Simulation summary

## HfZrIr2Sn2 [P-6]
DFT (r2SCAN) results
density: 12.95 g/cm³
cohesive energy: 6.28 eV/atom
states at Fermi level: 0.33 per eV per atom

## KBi2ScO6 [R3]
hybrid DFT (HSE06) results
calculated band gap: 3.02 eV

## Hf2TaC2N [P3m1]
PET-OMAD-S (machine-learned potential) results
lowest optical phonon at the zone centre (negative if imaginary): 99.42 cm⁻¹

## In2GaSb3 [Imm2]
DFT-PBE results
lowest optical phonon at the zone centre (negative if imaginary): 42.56 cm⁻¹

## CeNiF6 [R-3]
r2SCAN+U results
shear modulus: 18.6 GPa
Young's modulus: 38 GPa

## Mn3FeF10 [P-1]
DFT-PBE results
volume: 13.7 Å³ per atom

## CsAu [Pm-3m], +1.6% (110) biaxial strain
PBEsol on HSE06 bands with spin–orbit coupling results
electron mobility at 300 K (mean over directions): 149.9 cm²/(V s)
electron mobility at 300 K (in the strained plane, on average): 149.3 cm²/(V s)
electron mobility at 300 K (normal to the strained plane): 151.1 cm²/(V s)
hole mobility at 300 K (mean over directions): 316.1 cm²/(V s)
hole mobility at 300 K (in the strained plane, on average): 309.6 cm²/(V s)
hole mobility at 300 K (normal to the strained plane): 329.2 cm²/(V s)

## LiCuMnS2 [Pccm]
a test of r2SCAN's magnetic order (no splitting calculated) results
mean altermagnetic splitting in HSE06: 0.000 eV

## Na2O2 [P-62m]
DFT (r2SCAN) results
formation energy: -1.20 eV per atom
measured: formation enthalpy -119.2 kcal/mol, or -1.292 eV/atom (298 K)

## ScTi2MnRu4 [I41/amd]
DFT (r2SCAN) results
density: 8.53 g/cm³
energy above competing phases: 35 meV/atom
cohesive energy: 5.80 eV/atom
states at Fermi level: 0.60 per eV per atom

## Ni2AuSn2Sb2 [R-3m]
DFT (r2SCAN) results
density: 9.32 g/cm³
energy above competing phases: 60 meV/atom
cohesive energy: 3.61 eV/atom
states at Fermi level: 0.44 per eV per atom

## BaSrI2F2 [P4mm]
rev-vdW-DF2 results
net magnetic moment: 0.00 μB per atom

## perovskite NaSbO3 [Pnma]
DFT (r2SCAN) results
Fröhlich coupling α of the electrons: 1.77
binding of the electrons' large polaron: 122.2 meV
Fröhlich coupling α of the holes: 5.33
binding of the holes' large polaron: 389.5 meV
mean energy of the longitudinal polar phonons: 67 meV
electronic permittivity behind the polarons: 3.89

## Pb3HfNb2O9 [Cmmm], lattice parameters set to Pb3HfTi2O9 values
DFT-PBE results
calculated band gap: 0.00 eV

## Al3CrO5(OH)2 [Cc]
r2SCAN+U results
density: 4.04 g/cm³
energy above competing phases: 54 meV/atom

## BaAg2Se2 [I41/amd]
r2SCAN+rVV10 results
hole mass in the heaviest direction: 1.55 mₑ
holes' distance to the next band at their edge: 0.00 eV
electrons' least distance to the next band, among the states near their edge: 0.00 eV
holes' least distance to the next band, among the states near their edge: 0.00 eV
distance from the electrons' edge to the other spin's: 0.00 eV
distance from the holes' edge to the other spin's: 0.00 eV

## Eu3AsN [Pm-3m]
DFT (r2SCAN) results
density: 7.60 g/cm³
energy above competing phases: 40 meV/atom
cohesive energy: 4.02 eV/atom
states at Fermi level: 0.52 per eV per atom

## FeNbI6 [P-1]
r2SCAN+U results
remark: the magnetic order is undecided
net magnetic moment: 0.38 μB per atom

## Li4TiS3Br2 [Imm2]
r2SCAN+rVV10 results
calculated band gap: 1.51 eV

## Sb2SeTe2 [Cm], Si substituting for Sb (site 2 of 4), 12.5% Si
rev-vdW-DF2 results
calculated gap between filled and empty levels: 0.000 eV

## defect chalcopyrite CdIn2Te4 [I-4]
an optimally tuned hybrid with spin-orbit coupling results
calculated band gap: 1.59 eV
measured: band gap 1.15 eV (293 K, indirect, unpolarized, optical absorption)

## Te2SO7 [Pmn21]
DFT-PBE results
volume: 15.7 Å³ per atom
measured: volume 14.33 Å³/atom (diffraction)

## theta-TaN
RPBE results
density of states within about 0.4 eV of the Fermi level: 0.054 states/eV per atom

## CdPbSe2 [P-4m2]
DFT-PBE results
remark: without LO-TO splitting
highest zone-center phonon frequency: 149 cm⁻¹

## La2O2Te [I4/mmm]
r2SCAN+rVV10 results
hole mass in the heaviest direction: 2.16 mₑ
holes' distance to the next band at their edge: 1.07 eV
electrons' least distance to the next band, among the states near their edge: 0.11 eV
holes' least distance to the next band, among the states near their edge: 0.00 eV
distance from the electrons' edge to the other spin's: 0.00 eV
distance from the holes' edge to the other spin's: 0.00 eV

## RbCuSe [P4/nmm]
r2SCAN+rVV10 results
net magnetic moment: 0.00 μB per atom

## ThAlCN [P63mc]
r2SCAN+rVV10 results
volume: 15.4 Å³ per atom

## Zn5Te4I2 [P-4m2]
r2SCAN, averaged at 300 K results
mean hole mass: 0.79 mₑ

## Mg(BF4)2 [C2/m]
DD-r2SCANH results
calculated band gap: 15.51 eV

## Ir, under biaxial strain of +3% in the (001) plane, other dimensions fixed
MEAM (force field) results
energy relative to the unstrained cell: 61.46 meV/atom
mean in-plane stress, positive in tension: 21.38 GPa

## Fe3AlC [R-3m]
DFT (r2SCAN) results
volume: 11.1 Å³ per atom

## Th3As2 [Pnma], no spin
DFT (r2SCAN) results
density: 10.03 g/cm³
cohesive energy: 5.81 eV/atom
states at Fermi level: 0.644 per eV per atom